For iodine, the ionization energy is 1008 kJ/mol.

Tables give the ionization energy of radon as 1037 kJ/mol.

The ionization energy of the thorium atom is 609 kJ/mol.

In the gas phase, chlorine has an ionization energy of 1251 kJ/mol as a free atom.

The ionization energy of the oxygen atom is 1314 kJ/mol.

The ionization energy of gold is 890 kJ/mol.